We ran r²SCAN on Mg₆IrPd₅ in #65 and found that its volume is 15 Å³/atom.

When Ti₂MgZnGa₂ in #187 (periodic 1/1 multilayer) is calculated with HSE, the volume is 16 Å³/atom.

When ScAlGe in #63 is calculated with r²SCAN, the volume is 18 Å³/atom.

When TaTi₂Co₉ in #164 is calculated with HSE, the volume is 11 Å³/atom.

We ran r²SCAN on LaTa₃O₉ in #62 and found that its volume is 12 Å³/atom. Experiment gives LaTa3O9 (Pnma) a volume of 12.11 Å³/atom (diffraction).

When Ti₄AlC₂Sb in #187 is calculated with r²SCAN, the volume is 14 Å³/atom.

When Hf2Nb2Zn in I4/mmm is calculated with optPBE-vdW, the volume is 19 Å³/atom.

We ran r²SCAN on ordered Sn₀.₂₅Si₀.₇₅ in #51 and found that its volume is 23 Å³/atom.

When Ca₂GeTe₃ in #71 is calculated with r2SCAN+rVV10, the volume is 30 Å³/atom.

When Ni₂NbSn in #225 is calculated with B3LYP, the volume is 15 Å³/atom. When it is measured, the volume is 14.74 Å³/atom (diffraction).

We ran HSE on CuF₃ in #182 ((101̄0) in-plane biaxial strain of -3%) and found that its volume is 11 Å³/atom.

When La₂Al₄Si₄ON in #123 is calculated with MACE-MPA-0 (machine-learned potential) (remark: doubtful: it relaxed to a cell whose proportions differ from the given one's by over 8%), the volume is 17 Å³/atom.

When SrHPO₄ in #1 is calculated with HSE, the volume is 12 Å³/atom.

We ran r²SCAN on Zn₂GaSn in #122 and found that its volume is 20 Å³/atom.

When NaTl₂AgSe₂ in #72 is calculated with r2SCAN+rVV10, the volume is 26 Å³/atom.

We ran r²SCAN on CaCN₂ in #166 and found that its volume is 14 Å³/atom. Experimentally, it has a volume of 14.54 Å³/atom (diffraction).